Simulation summary

r2SCAN meta-GGA run on Na5GdMo4O16 in I4_1/a finished: root-mean-square displacement of Na along one axis at 298 K = 0.126 Å, root-mean-square displacement of Gd along one axis at 298 K = 0.080 Å, root-mean-square displacement of Mo along one axis at 298 K = 0.088 Å, root-mean-square displacement of O along one axis at 298 K = 0.114 Å
r²SCAN+rVV10 run on melt-quenched amorphous HfLuON (32.8 at.% Hf, 6.7 at.% Lu, 30.3 at.% O and 30.3 at.% N) (remark: a learned potential made the glass) finished: mass density (ρ) = 10.2 g/cm³
r2SCAN meta-GGA run on Li2PtF6 in P4_2/mnm finished: E_above_hull = 0.0 meV/atom, cohesive energy = 3.92 eV/atom, calculated density = 5.50 g/cm³, formation enthalpy with spin-orbit coupling = -2.366 eV/atom [observed: Li2PtF6 (Na2SnF6 type, P21/c): density = 5.33 g/cm³ (direct density measurement)]
r²SCAN with hybrid band edges run on amorphous Ti0.8P0.2O2.1 on Ge (remark: a learned potential made the glass; this method failed its lab check) finished: CBO (Ti0.8P0.2O2.1 − Ge) = 1.644 eV, VBO (Ge − Ti0.8P0.2O2.1) = 3.087 eV
r²SCAN+U+rVV10 run on Mn3PdO8 in R-3m finished: principal component of the electric field gradient at the manganese site = 2.11 ×10²¹ V/m², η of the EFG at Mn = 0.14, magnitude of e²qQ/h at the Mn site = 16.8 MHz, max. NQR freq. (Mn) = 5.03 MHz
r²SCAN+U run on MgTi2O5 in C2/c finished: cell volume per atom = 11 Å3/atom [observed: MgTi2O5 (Cmcm): volume = 11.37 Å³/atom (diffraction)]
r2SCAN meta-GGA run on Ni3Ir in P6_3/mmc finished: average interband ε₂ between 800 and 2500 nm = 53
r2SCAN meta-GGA run on MnCoB in Ima2 finished: near-Fermi-level density of states (DOS, window half-width ≈ 0.4 eV) = 0.484 states/eV per atom, spin polarization P close to the Fermi level = 1.02 %, highest Γ-point phonon frequency of the simulation cell = 587.2 1/cm, largest local magnetic moment (spin contribution) = 2.902 Bohr magnetons
HSE06 hybrid DFT run on Cs3Rb3NiF8 in R-3m finished: calculated smallest direct gap = 4.83 eV
r²SCAN+rVV10 run on SbSe2 in Cm finished: effective mass of electrons normal to the (100) plane = 0.17 mₑ, electron m* (∥ b) = 0.20 mₑ, electron effective mass along the c axis = 0.32 mₑ
r²SCAN+rVV10 run on BiSn4Te7 in P-3m1 finished: DOS(EF) = 0.37 per eV per atom
r²SCAN+rVV10 run on cubic GaP (110)/orthorhombic AlGaN2 (100) [wurtzite (11-20)] stack finished: interface separation energy = 1.40 J/m², shortest interatomic distance across the interface = 1.79 Å, interface dipole potential step ΔV = 0.327 eV
r²SCAN+U run on MgNiO2 in P4/mmm, at 300 K finished: cutoff frequency for 50% of the phonon heat transport = 88 1/cm, cutoff frequency for 90% of the phonon heat transport = 317 1/cm
r2SCAN meta-GGA run on Rb2NaYbF6 in R-3 finished: Yb–F nearest-neighbor distance = 2.13 Å, Na–F nearest-neighbor distance = 2.26 Å, Rb–F nearest-neighbor distance = 2.98 Å
DFT (PBEsol) run on NaLi2BiBr6 in R-3, +1.5% biaxial strain in the (0001) plane finished: cell volume per atom = 29 Å3/atom
r2SCAN meta-GGA run on Ba2NiAu in Amm2 finished: visible light transmittance of a 10 nm film = 30 %, width of the hyperbolic frequency range = 0.00 eV, average interband ε₂ between 800 and 2500 nm = 20
r2SCAN meta-GGA run on AgCuVO4 in Pnma finished: electron m* (∥ b) = 12 mₑ
HSE06 hybrid DFT run on BaMgTe2O7 in Ama2 finished: high-frequency dielectric constant = 3.60, RI = 1.90, optical birefringence = 0.179, normal-incidence reflectivity from ε∞ = 0.096, αe = 17.3 Å³ per formula unit
a learned potential, on a structure that the potential relaxed and DFT didn't run on TaAl in P4/mmm finished: V_MLIP (MLIP-relaxed geometry, not DFT-relaxed) = 16.49 Å3/atom, energy of formation ΔEf from a machine-learned interatomic potential at the geometry optimized with that potential rather than DFT = -0.235 eV/atom, MLIP energy above competing phases (MLIP-relaxed structure, no DFT relaxation) = 66 meV/atom [observed: TaAl (phase not stated): formation enthalpy = -19.2 kcal/mol (298 K)]
HSE06 hybrid DFT run on Zr3TiV2Ge4 in Amm2 finished: calculated band-gap energy = 0.0 eV
r2SCAN meta-GGA run on Ca2AgAu in P2_1/m finished: 4d-projected electron count per Ag site in the occupied bands = 9.9, occupied Ag 4d band centre relative to EF = -5.19 eV, 5d-projected electron count per Au site in the occupied bands = 9.8, occupied Au 5d band centre relative to EF = -4.78 eV
r²SCAN+U+rVV10 run on V3TeI4Cl3 in Cm finished: Curie point = 80 K, magnetic transition temperature (MFA) = 324 K, asymptotic Curie temperature = 316 K, spin wave (SW) bandwidth WSW = 170 meV, spin-wave stiffness = 73 meV Å², exchange stiffness parameter = 0.54 pJ/m
r2SCAN meta-GGA run on Mg2MoGa3 in Cmcm finished: average interband ε₂ between 800 and 2500 nm = 17
r2SCAN meta-GGA run on GeSeS in P2_1/c finished: formation enthalpy = -0.4 eV/atom